{"formula": "TmMnGe (P-62m, Z = 3, diffraction)", "source": "measured", "unit cell volume": "171.1 Å³, or 19.01 Å³ per atom"}